Computed values

DFT (PBEsol) predicts that ScAl2N3 (space group Amm2) has a hole mass (harmonic mean over directions) of 0.420 m_e. LAK gives Ba2CaMoO6 (space group C2/m) (remark: doubtful) a hole mass (harmonic mean over directions) of 4.191 m_e. r2SCAN meta-GGA predicts that CsKZn$_{2}$SbP (space group C2/m, no. 12) has a hole mass (harmonic mean over directions) of 0.156 m_e and an energy of mixing from CsKZn2Sb2 and CsKZn2P2 in the P-3m1 structure of 21.64 meV/atom. r2SCAN+rVV10 gives rhombohedral BeHgZn₂S₄ (space group #160) a hole mass (harmonic mean over directions) of 0.528 m_e. AK13 predicts that NaAg$_{3}$HfTe$_{4}$ (space group P$\bar{4}$3m, no. 215) has a hole mass (harmonic mean over directions) of 0.744 m_e. DFT-LDA gives MnRh$_{2}$S$_{4}$ (space group Fd$\bar{3}$m, no. 227) a hole mass (harmonic mean over directions) of 1.417 m_e and a largest spin moment on one atom of 3.933 μB. r2SCAN+rVV10 gives Ag2CdSiSSe3 (space group Cm) (remark: doubtful) a hole mass (harmonic mean over directions) of 0.740 m_e. rev-vdW-DF2 predicts that PNCl$_{2}$ (space group Cmc2$_{1}$, no. 36) has a hole mass (harmonic mean over directions) of 2.545 m_e. r2SCAN+rVV10 predicts that CoTeMoO$_{6}$ (space group P2$_{1}$2$_{1}$2, no. 18) (remark: not the ground state) has a hole mass (harmonic mean over directions) of 5.899 m_e and a largest spin moment on one atom of 2.646 μB. Measurements on it find an ordered moment of 3.13 μB (for Co, 10 K, powder neutron diffraction). r2SCAN meta-GGA gives CaB2O4 (space group Cccm) (remark: doubtful) a hole mass (harmonic mean over directions) of 1.374 m_e. rVV10 gives C5FeO5 (space group C2/c) (+2.4% biaxial strain in the (100) plane) (remark: doubtful) a hole mass (harmonic mean over directions) of 6.226 m_e. r2SCAN meta-GGA gives Be3Zn5S7Se (space group P3m1) a hole mass (harmonic mean over directions) of 0.462 m_e. DFT (PBEsol) gives MgHgTe$_{2}$ (space group Pmn2$_{1}$, no. 31) a hole mass (harmonic mean over directions) of 0.407 m_e. DFT (PBEsol) predicts that LiCd$_{2}$InSe$_{4}$ (space group I$\bar{4}$2m, no. 121) has a hole mass (harmonic mean over directions) of 0.303 m_e. DFT (PBEsol) predicts that wurtzite CdTe ((10$\bar{1}$0) plane strained biaxially by -1.6%) has a hole mass (harmonic mean over directions) of 0.175 m_e, an energy relative to the unstrained cell of 3.636 meV/atom and a mean in-plane stress, positive in tension of -1.014 GPa. When unstrained CdTe (F-43m) is measured, the hole mass is 0.63 m_e. DFT (PBEsol) gives corundum-type In2O3 (space group R-3c) (-3% uniaxial strain along [1-100]) (remark: doubtful) a hole mass (harmonic mean over directions) of 1.385 m_e. r2SCAN meta-GGA gives NaAg2BiBr4Cl2 (space group P1) (remark: doubtful) a hole mass (harmonic mean over directions) of 1.211 m_e. DFT (PBEsol) gives TiSi2O6 (space group C2) (+3.6% uniaxial strain along [010]) a hole mass (harmonic mean over directions) of 2.558 m_e, an energy relative to the unstrained cell of 2.648 meV/atom and a uniaxial stress, positive in tension of 1.504 GPa. r2SCAN meta-GGA predicts that Mg$_{2}$Zn$_{3}$S$_{2}$Se$_{3}$ (space group Imm2, no. 44) ((010) plane strained biaxially by +1%) has a hole mass (harmonic mean over directions) of 0.512 m_e, an energy relative to the unstrained cell of 1.633 meV/atom and a mean in-plane stress, positive in tension of 1.145 GPa. HLE17 gives CsGaTe2 (space group Ama2) (+0.75% shear strain between [100] and [001]) (remark: doubtful) a hole mass (harmonic mean over directions) of 1.321 m_e. DFT (PBEsol) predicts that SnSi$_{3}$O$_{8}$ (space group Immm, no. 71) has a hole mass (harmonic mean over directions) of 1.323 m_e, a shear modulus (Hill average) of 148.8 GPa, a Young's modulus (Hill average) of 373.6 GPa, a Poisson's ratio (Hill average) of 0.256 and a longitudinal speed of sound in a polycrystal of 9.400 km/s. r2SCAN meta-GGA gives CaBiTe2Br (space group C2/m) a hole mass (harmonic mean over directions) of 1.761 m_e. TASK predicts that InAlTe$_{2}$ (space group I$\bar{4}$2d, no. 122) has a hole mass (harmonic mean over directions) of 0.522 m_e. AK13 predicts that HfSn5N8 (space group R-3m) (remark: doubtful) has a hole mass (harmonic mean over directions) of 1.417 m_e. DFT (PBEsol) gives Li2BaSrSb2 (space group P-3m1) a hole mass (harmonic mean over directions) of 0.169 m_e, a shear modulus (Hill average) of 26.42 GPa, a Young's modulus (Hill average) of 63.00 GPa, an elastic constant C11 of 78.29 GPa and an elastic constant C12 of 13.62 GPa. rev-vdW-DF2 gives AlPSnS (space group P3m1, no. 156) a hole mass (harmonic mean over directions) of 0.315 m_e, a shear modulus (Hill average) of 20.64 GPa, a Young's modulus (Hill average) of 51.14 GPa, an elastic constant C11 of 104.3 GPa and an elastic constant C12 of 25.76 GPa. MS2 gives C2H6Mg (space group P21/c) a hole mass (harmonic mean over directions) of 3.343 m_e. r2SCAN+D3(BJ) predicts that Ge2H6O2S (space group Cmcm) (-2.25% uniaxial strain along [010]) (remark: doubtful) has a hole mass (harmonic mean over directions) of 1.437 m_e. r2SCAN meta-GGA predicts that Mg$_{4}$HgZnO$_{6}$ (space group C2/m, no. 12) (remark: doubtful) has a hole mass (harmonic mean over directions) of 3.403 m_e. OFR2 gives Sn$_{3}$S$_{2}$Se$_{4}$ (space group P3m1, no. 156) a hole mass (harmonic mean over directions) of 0.625 m_e. r2SCAN meta-GGA gives SrCaS$_{4}$ (space group P2/c, no. 13) a hole mass (harmonic mean over directions) of 0.641 m_e. TASK predicts that SrBaNBr (space group R$\bar{3}$m, no. 166) has a hole mass (harmonic mean over directions) of 3.805 m_e.